Computed values

rock-salt CsCl in Fm-3m; PBE; isotropic Poisson ratio (VRH) 0.288; speed of sound (longitudinal, polycrystalline) 2.538 km s⁻¹; transverse wave speed cT in a polycrystalline solid 1.385 km s⁻¹; Debye temperature from elastic constants 130.1 K [experiment: CsCl (CsCl structure, Pm-3m): longitudinal speed of sound = 2.839 km/s (polycrystal, derived from elastic constants and density, VRH average), Debye temperature = 159 K (298 K, from elastic constants, from room-temperature elastic constants); CsCl (CsCl type, Pm-3m): transverse speed of sound = 1.586 km/s (298 K, Hill average from single-crystal constants, ultrasonic pulse); CsCl (Pm-3m): Poisson's ratio = 0.266 (298 K, adiabatic, Hill average of single-crystal elastic constants, ultrasonic)]
zinc-blende AlP in F-43m; PBEsol; isotropic Poisson ratio (VRH) 0.275; speed of sound (longitudinal, polycrystalline) 7.936 km s⁻¹; transverse wave speed cT in a polycrystalline solid 4.421 km s⁻¹; Debye temperature from elastic constants 536.2 K [experiment: Debye temperature = 687 K (300 K)]
rock-salt ScAs in Fm-3m, P = 10 GPa; PBEsol; isotropic Poisson ratio (VRH) 0.277; speed of sound (longitudinal, polycrystalline) 6.367 km s⁻¹; transverse wave speed cT in a polycrystalline solid 3.537 km s⁻¹; Debye temperature from elastic constants 446.3 K
C15 YAl2; PBEsol; isotropic Poisson ratio (VRH) 0.199; speed of sound (longitudinal, polycrystalline) 6.514 km s⁻¹; transverse wave speed cT in a polycrystalline solid 3.995 km s⁻¹; Debye temperature from elastic constants 485.1 K [experiment: Debye temperature = 473 K (MgCu2 type, calorimetric, specific heat)]
B1 KBr; PBE; isotropic Poisson ratio (VRH) 0.265; speed of sound (longitudinal, polycrystalline) 2.995 km s⁻¹; transverse wave speed cT in a polycrystalline solid 1.694 km s⁻¹; Debye temperature from elastic constants 167.3 K [experiment: Poisson's ratio = 0.3 (rocksalt), longitudinal speed of sound = 3.075 km/s (isotropic speed), transverse speed of sound = 1.695 km/s (isotropic speed), Debye temperature = 172.8 K (from elastic constants, limit T to 0 K)]
Si3NbN4 in Pm-3m; PBEsol; isotropic Poisson ratio (VRH) 0.338; speed of sound (longitudinal, polycrystalline) 7.877 km s⁻¹; transverse wave speed cT in a polycrystalline solid 3.901 km s⁻¹; Debye temperature from elastic constants 609.1 K
NaPb3 in Pm-3m; PBEsol; isotropic Poisson ratio (VRH) 0.345; speed of sound (longitudinal, polycrystalline) 2.456 km s⁻¹; transverse wave speed cT in a polycrystalline solid 1.193 km s⁻¹; Debye temperature from elastic constants 130.7 K
zinc-blende BeS; r²SCAN; isotropic Poisson ratio (VRH) 0.210; speed of sound (longitudinal, polycrystalline) 8.930 km s⁻¹; transverse wave speed cT in a polycrystalline solid 5.412 km s⁻¹; Debye temperature from elastic constants 730.8 K
pyrite-type AuSb2, P = 4 GPa; PBEsol; isotropic Poisson ratio (VRH) 0.366; speed of sound (longitudinal, polycrystalline) 3.818 km s⁻¹; transverse wave speed cT in a polycrystalline solid 1.755 km s⁻¹; Debye temperature from elastic constants 204.9 K [experiment: AuSb2 (Pa-3) at ambient pressure: Debye temperature = 152 K (from 197Au recoil-free fraction, Mössbauer recoil-free fraction)]
galena (PbS) in Fm-3m; PBEsol; isotropic Poisson ratio (VRH) 0.267; speed of sound (longitudinal, polycrystalline) 3.676 km s⁻¹; transverse wave speed cT in a polycrystalline solid 2.072 km s⁻¹; Debye temperature from elastic constants 232.7 K [experiment: Poisson's ratio = 0.28 (300 K, ultrasonic pulse-echo), longitudinal speed of sound = 3.649 km/s (295 K, Voigt-Reuss-Hill average of measured elastic constants), transverse speed of sound = 1900 m/s (300 K, ultrasonic pulse-echo), Debye temperature = 227 K (cubic, single crystal)]
KI in Fm-3m; PBEsol; isotropic Poisson ratio (VRH) 0.285; speed of sound (longitudinal, polycrystalline) 2.526 km s⁻¹; transverse wave speed cT in a polycrystalline solid 1.384 km s⁻¹; Debye temperature from elastic constants 131.0 K [experiment: Poisson's ratio = 0.3, longitudinal speed of sound = 2.536 km/s (rock salt, single crystal, 295 K, Hill average of single-crystal constants, ultrasonic pulse), transverse speed of sound = 1.382 km/s (rock salt, single crystal, 295 K, Hill average of single-crystal constants, ultrasonic pulse), Debye temperature = 130.8 K (NaCl structure, 0 K, from elastic constants, low-temperature limit)]
GaP, +0.8% (001) biaxial strain; PBEsol; isotropic Poisson ratio (VRH) 0.235; speed of sound (longitudinal, polycrystalline) 6.072 km s⁻¹; transverse wave speed cT in a polycrystalline solid 3.572 km s⁻¹; Debye temperature from elastic constants 432.4 K [experiment: unstrained GaP (F-43m): Poisson's ratio = 0.31 (single crystal), longitudinal speed of sound = 6.32 km/s (298 K), transverse speed of sound = 3.75 km/s, Debye temperature = 446 K (300 K)]
HfAu2Zn in Fm-3m; PBEsol; isotropic Poisson ratio (VRH) 0.431
rock-salt NaCl in Fm-3m; PET-OMAD-S (machine-learned potential); isotropic Poisson ratio (VRH) 0.247; speed of sound (longitudinal, polycrystalline) 4.558 km s⁻¹; transverse wave speed cT in a polycrystalline solid 2.642 km s⁻¹; Debye temperature from elastic constants 311.1 K [experiment: Poisson's ratio = 0.252 (halite), longitudinal speed of sound = 4.63 km/s (298 K), transverse speed of sound = 2.605 km/s (rock salt, 297 K, Hill average from single-crystal constants, resonance), Debye temperature = 281 K (representative value)]
antiperovskite La3AlN in Pm-3m; PET-OMAD-S (machine-learned potential); isotropic Poisson ratio (VRH) 0.297; speed of sound (longitudinal, polycrystalline) 4.236 km s⁻¹; transverse wave speed cT in a polycrystalline solid 2.275 km s⁻¹; Debye temperature from elastic constants 255.2 K
AuCu3-type ScIn3 in Pm-3m; PBEsol; isotropic Poisson ratio (VRH) 0.322; speed of sound (longitudinal, polycrystalline) 3.717 km s⁻¹; transverse wave speed cT in a polycrystalline solid 1.903 km s⁻¹; Debye temperature from elastic constants 226.2 K
sphalerite-type CdSe, -0.8% [001] uniaxial strain; PBEsol; isotropic Poisson ratio (VRH) 0.367; speed of sound (longitudinal, polycrystalline) 3.596 km s⁻¹; transverse wave speed cT in a polycrystalline solid 1.648 km s⁻¹; Debye temperature from elastic constants 181.7 K [experiment: unstrained CdSe (P63mc): Poisson's ratio = 0.37, longitudinal speed of sound = 3.68 km/s (polycrystal, 295 K, ultrasonic pulse-echo), transverse speed of sound = 1.54 km/s (single crystal, 300 K, piezoelectrically active shear mode), Debye temperature = 181 K]
rock-salt LiCl in Fm-3m; PBE; isotropic Poisson ratio (VRH) 0.236; speed of sound (longitudinal, polycrystalline) 5.352 km s⁻¹; transverse wave speed cT in a polycrystalline solid 3.146 km s⁻¹; Debye temperature from elastic constants 403.2 K [experiment: Poisson's ratio = 0.217 (rock salt, 300 K, Hill average of single-crystal constants, ultrasonic pulse), longitudinal speed of sound = 5.26 km/s (298 K), transverse speed of sound = 3.058 km/s (NaCl structure, polycrystal, derived from elastic constants and density, VRH average), Debye temperature = 420 K]
antifluorite Rb2Se in Fm-3m, P = 0.5 GPa; PBEsol; isotropic Poisson ratio (VRH) 0.323; speed of sound (longitudinal, polycrystalline) 2.820 km s⁻¹; transverse wave speed cT in a polycrystalline solid 1.440 km s⁻¹; Debye temperature from elastic constants 139.8 K